DFT results

compound & symmetry & measured & theory & remark & result \\
\hline
cubic TiPo3O8 & Ia-3 & - & HSE06, of the electrons alone, at long wavelengths & - & refractive index 2.369; birefringence 0.000 \\
cubic perovskite MnRbF3 & - & refractive index 1.483 (powder, at 589 nm, grain immersion) & DFT-PBE & of the electrons alone, at long wavelengths & refractive index 1.63; birefringence 0.000 \\
rhombohedral NbMnCl6 & R-3 & - & HSE06, on the structure from r2SCAN+U, of the electrons alone, at long wavelengths & - & refractive index 2.001; birefringence 0.041 \\
monoclinic ordered Na1.5Li0.5Mg2AlP3O12 & C2 & - & r2SCAN, of the electrons alone, at long wavelengths & - & refractive index 1.642; birefringence 0.008 \\
orthorhombic AlSmO3 & - & - & r2SCANh & of the electrons alone, at long wavelengths & refractive index 1.99; birefringence 0.0366 \\
orthorhombic ZnHo2BaO5 & Pnma & - & r2SCAN+D3 & of the electrons alone, at long wavelengths & refractive index 2.05; birefringence 0.0201 \\
monoclinic WZnO4 & - & refractive index 2.2 & PBE+D3 & of the electrons alone, at long wavelengths & refractive index 2.30; birefringence 0.169 \\
zinc-blende BePo & - & - & DFT-r2SCAN & - & refractive index 2.894 \\
double perovskite TiMgLa2O6 & - & - & DFT-HSE06 & of the electrons alone, at long wavelengths & refractive index 2.11; birefringence 0.0313 \\
hexagonal LiIO3 & P6_3 & refractive index 1.883 (hexagonal, at 633 nm), size of the birefringence 0.15 (α, single crystal, approximate, no - ne) & r2SCAN+D3 & of the electrons alone, at long wavelengths & refractive index 1.88; birefringence 0.129 \\